Reported measurements

In the laboratory, V2Pb2O7 (P21/c, Z = 4, diffraction) shows a cell volume of 653.8 Å³.
In the laboratory, Y5Si3 (D8_8, P63/mcm, 16 atoms per cell) shows a cell volume of 385 Å³.
In the laboratory, KSbF4 (Pmmn, 48 atoms per cell, diffraction) shows a cell volume of 857.3 Å³.
According to lab measurements, TiC (Fm-3m, 8 atoms per cell) has a cell volume of 80.62 Å³.